formula; symmetry; measured; theory; result
H4K2Zn; #62; -; r²SCAN; "electronic permittivity 2.89; ionic permittivity 4.49; refractive index 1.70; birefringence 0.007; reflectance below the gap 0.067; electronic polarisability 10.5 Å³ per formula unit"
CaTiO3; Pca21; CaTiO3 (Pnma): electronic permittivity 5.7 (single crystal, infrared reflectivity fit); r²SCAN; "electronic permittivity 5.30; lowest optical vibration at Γ 46 cm⁻¹; highest vibration at Γ, with the longitudinal shift 832 cm⁻¹; mean frequency of the polar vibrations 109 cm⁻¹"
O4PoTi; #52; -; r2SCANh; "electronic permittivity 6.22; lowest optical vibration at Γ 37 cm⁻¹; highest vibration at Γ, with the longitudinal shift 785 cm⁻¹"
HfO6Pb2Ti; #160; -; HSE; "electronic permittivity 5.62; lowest optical vibration at Γ 35 cm⁻¹; highest vibration at Γ, with the longitudinal shift 821 cm⁻¹"
In3S6Y; #11; -; r²SCAN; "electronic permittivity 7.58; ionic permittivity 12.5; refractive index 2.75; birefringence 0.124; reflectance below the gap 0.218; electronic polarisability 35.7 Å³ per formula unit"
Na2Te; #225; -; r2SCAN and r2SCAN+rVV10; "electronic permittivity 3.89; ionic permittivity 2.82; refractive index 1.97; birefringence 0.000; reflectance below the gap 0.107; electronic polarisability 11.1 Å³ per formula unit"
AgSeSrTe2Y; #63; -; HSE; "electronic permittivity 7.48; refractive index 2.73; birefringence 0.069; reflectance below the gap 0.216; electronic polarisability 27.9 Å³ per formula unit"
B2CaO6Zn2; #147; -; HSE; "electronic permittivity 2.91; refractive index 1.71; birefringence 0.099; reflectance below the gap 0.068; electronic polarisability 12.0 Å³ per formula unit"
Ba3O9Sn2Zr; #164; -; r²SCAN; "electronic permittivity 4.28; ionic permittivity 17.7; refractive index 2.07; birefringence 0.002; reflectance below the gap 0.121; electronic polarisability 26.8 Å³ per formula unit"
BaO8P2Rh; #12; -; HSE; "electronic permittivity 3.85; refractive index 1.96; birefringence 0.244; reflectance below the gap 0.105; electronic polarisability 18.9 Å³ per formula unit"
Al3NO3; #62; -; r²SCAN; "electronic permittivity 3.38; ionic permittivity 6.41; refractive index 1.84; birefringence 0.009; reflectance below the gap 0.087; electronic polarisability 6.70 Å³ per formula unit"
AgCoF3; #167; -; HSE; "electronic permittivity 2.73; refractive index 1.65; birefringence 0.010; reflectance below the gap 0.060; electronic polarisability 5.48 Å³ per formula unit"
Cu11V6O26; P-1; -; PBEsol+U, on the structure from r2SCAN+U; electronic permittivity 5.74